Task: estimate the DFT (PBEsol) result for Hf₄Mn (Ibam, no. 72) (biaxially strained by -1% in the (001) plane).
Answer: lattice constant a 5.723 Å, lattice constant b 12.51 Å, lattice constant c 5.401 Å, density 13.21 g/cm³, mean distance to the nearest neighbour 2.621 Å and shortest distance from Hf to its first shell of neighbours 2.551 Å

Task: estimate the DFT (r2SCAN) result for a Zn dopant on a Cd site (Zn_Cd) in Ba₂CdH₆ (I4/mmm, no. 139) (1 in every 5 substituted).
Answer: lattice constant a 4.282 Å, lattice constant c 14.65 Å and change in volume per atom 0.418 %

Task: estimate the DFT (r2SCAN) result for Fr₂PtH₄ (I4/mmm, no. 139).
Answer: lattice constant a 6.352 Å and lattice constant c 8.907 Å

Task: estimate the DFT (r2SCAN) result for Hg₃Zn₅S₅Se₃ (P3m1, no. 156) (biaxially strained by -2.4% in the (0001) plane).
Answer: lattice constant a 3.893 Å, lattice constant c 27.16 Å, density 6.176 g/cm³, mean distance to the nearest neighbour 2.397 Å, shortest distance from Se to its first shell of neighbours 2.425 Å and longest distance from Se to its first shell of neighbours 2.621 Å

Q: What does DFT (r2SCAN) give for Ga substituting for Ge in GeSi5 (Amm2) (1 in 12)?
A: The lattice constant a is 6.384 Å, the lattice constant b is 3.849 Å, the lattice constant c is 20.06 Å, the mean distance from the doped site to its 4 nearest neighbours is 2.397 Å and the change in volume per atom is -0.019 %.

Task: estimate the DFT (r2SCAN) result for KAgGa₂S₄ (I-42m, no. 121).
Answer: lattice constant a 5.310 Å, lattice constant c 13.51 Å, density 3.615 g/cm³, mean distance to the nearest neighbour 2.424 Å and mean distance from Ga to its 4 nearest neighbours 2.305 Å

Q: What does DFT (PBEsol) give for In₄GaTe₄Se (Imm2, no. 44)?
A: The lattice constant a is 4.268 Å, the lattice constant b is 6.021 Å, the lattice constant c is 21.34 Å, the density is 6.774 g/cm³, the mean distance to the nearest neighbour is 2.967 Å and the shortest distance between two atoms is 2.851 Å.

Q: What does optB86b-vdW give for tiemannite (HgSe)?
A: The lattice constant a is 6.201 Å.
In experiments on it, a = 6.08 Å (zincblende).

Q: What does LAK give for BaZnF4 (Cmc21)?
A: The lattice constant a is 4.239 Å, the lattice constant b is 14.497 Å and the lattice constant c is 5.872 Å.
In the lab, it shows a = 4.191, b = 14.513, c = 5.836 Å (10 K, diffraction, on the paper's own axes).

Q: What does DFT (r2SCAN) give for a P dopant on a Se site (P_Se) (next to 2 Ca and 4 La) in CaLa₃Se₄ (Cmmm, no. 65) (1 in every 16 substituted)?
A: The lattice constant a is 8.610 Å, the lattice constant b is 12.12 Å, the lattice constant c is 4.277 Å, the mean distance from the doped site to its 6 nearest neighbours is 2.937 Å and the change in volume per atom is -0.044 %.

Task: estimate the DFT (PBEsol) result for fluorite-type AmO₂.
Answer: lattice constant a 5.328 Å, density 12.08 g/cm³, mean distance to the nearest neighbour 2.307 Å, shortest distance from O to its first shell of neighbours 2.307 Å and longest distance from O to its first shell of neighbours 2.307 Å
Experiment gives it a = 5.376 Å (cubic) and a density of 11.68 g/cm³.

Q: What does DFT (PBEsol) give for Zn substituting for Ni (site 2 of 5) in VNi12Ga3 (P4/mmm) (8.33% Zn)?
A: The lattice constant a is 3.585 Å, the lattice constant c is 13.78 Å, the mean distance from the doped site to its 12 nearest neighbours is 2.507 Å and the change in volume per atom is 1.419 %.

Task: estimate the RPBE result for CeIn₃ (Pm-3m, no. 221).
Answer: lattice constant a 4.776 Å
When it is measured, a = 4.691 Å (AuCu3 type).

Q: What does DFT (r2SCAN) give for InGaAl₃N₅ (Cm, no. 8)?
A: The lattice constant a is 10.60 Å, the lattice constant b is 3.186 Å and the lattice constant c is 7.848 Å.

Task: estimate the DFT (r2SCAN) result for SrCaLa4In2N2 (I4/mmm).
Answer: lattice constant a 7.259 Å, lattice constant c 10.21 Å, density 5.809 g/cm³, mean distance to the nearest neighbour 2.757 Å, shortest distance from Ca to its first shell of neighbours 2.479 Å and longest distance from Ca to its first shell of neighbours 2.479 Å

Task: estimate the DFT (r2SCAN) result for Cd₄Hg₂Se₃Te₃ (P3m1, no. 156).
Answer: lattice constant a 4.494 Å and lattice constant c 21.99 Å

Q: What does DFT (r2SCAN) give for LaTiTaO₆ (P-31c, no. 163) (biaxially strained by +1% in the (0001) plane)?
A: The lattice constant a is 5.269 Å, the lattice constant c is 10.22 Å, the density is 6.271 g/cm³, the mean distance to the nearest neighbour is 2.027 Å, the shortest distance from O to its first shell of neighbours is 1.970 Å and the longest distance from O to its first shell of neighbours is 1.988 Å.

Task: estimate the RPBE result for α-ZrW₂O₈.
Answer: lattice constant a 9.363 Å
Experimentally, it has a = 9.149 Å (298 K, powder X-ray diffraction).

Task: estimate the DFT (PBEsol) result for fcc Co.
Answer: lattice constant a 3.463 Å, density 9.425 g/cm³ and mean distance to the nearest neighbour 2.449 Å
Experimentally, Co (Fm-3m) has a = 3.544 Å (γ (β), face-centered cubic) and a density of 8.7 g/cm³ (β, fcc (A1), 291 K).

Task: estimate the DFT (r2SCAN) result for AlB3P2As2 (P3m1).
Answer: lattice constant a 3.403 Å and lattice constant c 11.66 Å

Task: estimate the DFT (PBEsol) result for NaAuO₂ (Cmcm, no. 63).
Answer: lattice constant a 3.583 Å, lattice constant b 11.27 Å, lattice constant c 5.931 Å, density 6.986 g/cm³ and mean distance to the nearest neighbour 2.114 Å

Q: What does hybrid DFT (HSE06) give for an As dopant on an Al site (As_Al) in MgAl₂O₄ (Cmcm, no. 63) (1 in every 20 substituted)?
A: The lattice constant a is 2.790 Å, the lattice constant b is 9.209 Å, the lattice constant c is 9.432 Å, the mean distance from the doped site to its 6 nearest neighbours is 2.090 Å and the change in volume per atom is 1.979 %.

Task: estimate the r2SCANh result for Ba₄B₁₁O₂₀F (Cmc2₁, no. 36).
Answer: lattice constant a 18.805 Å, lattice constant b 10.710 Å and lattice constant c 8.633 Å
Experiment gives it a = 18.811, b = 10.715, c = 8.603 Å (296 K, diffraction, on the paper's own axes).

Q: What does DFT (r2SCAN) give for B3 BeSe (biaxially strained by +2.4% in the (111) plane)?
A: The lattice constant a is 5.235 Å, the density is 4.077 g/cm³, the mean distance to the nearest neighbour is 2.235 Å, the shortest distance from Se to its first shell of neighbours is 2.235 Å, the longest distance from Se to its first shell of neighbours is 2.277 Å and the strain normal to the (111) plane is -0.904 %.
In the lab, unstrained BeSe (sphalerite, F-43m) shows a = 5.139 Å (298 K) and a density of 4.315 g/cm³.

Task: estimate the r2SCAN+rVV10 result for TaW2SnS8 (Imm2).
Answer: lattice constant a 3.315 Å, lattice constant b 24.71 Å and lattice constant c 5.774 Å

Task: estimate the hybrid DFT (HSE06) result for MgHfTi₂O₇ (C2, no. 5).
Answer: lattice constant a 6.339 Å, lattice constant b 8.840 Å and lattice constant c 5.177 Å

Task: estimate the DFT (r2SCAN) result for TaMo₅ (P2/m, no. 10) (+2% axial strain in the [100] direction).
Answer: lattice constant a 4.572 Å, lattice constant b 4.450 Å, lattice constant c 5.267 Å, density 11.36 g/cm³, mean distance to the nearest neighbour 2.719 Å and shortest distance from Ta to its first shell of neighbours 2.739 Å

Task: estimate the r2SCAN+D3(BJ) result for W2S3Se (Imm2).
Answer: lattice constant a 3.198 Å, lattice constant b 25.23 Å and lattice constant c 5.538 Å

Task: estimate the r2SCAN+D3(BJ) result for Nb2Mo3Se10 (Cm) (-2.4% biaxial strain in the (001) plane).
Answer: lattice constant a 12.64 Å, lattice constant b 3.285 Å, lattice constant c 15.09 Å, density 6.955 g/cm³, mean distance to the nearest neighbour 2.537 Å and shortest distance from Nb to its first shell of neighbours 2.532 Å

Q: What does DFT (r2SCAN) give for In3Ga2P5 (C2)?
A: The lattice constant a is 12.74 Å, the lattice constant b is 5.724 Å, the lattice constant c is 9.015 Å, the density is 4.539 g/cm³, the mean distance to the nearest neighbour is 2.422 Å and the β of the conventional cell is 134.7 °.

Task: estimate the DFT (r2SCAN) result for Ba₅Ga₅Sn (P-6m2, no. 187).
Answer: lattice constant a 5.999 Å, lattice constant c 11.00 Å, density 5.591 g/cm³, mean distance to the nearest neighbour 3.127 Å, shortest distance from Ba to its first shell of neighbours 3.463 Å and longest distance from Ba to its first shell of neighbours 4.492 Å
In experiments on Ba5Ga5Sn (P-6m2), a = 5.995, c = 10.86 Å (diffraction).

Task: estimate the hybrid DFT (HSE06) result for SrYAuS₃ (Cmcm, no. 63).
Answer: lattice constant a 4.009 Å, lattice constant b 13.26 Å, lattice constant c 10.31 Å, density 5.689 g/cm³ and mean distance to the nearest neighbour 2.614 Å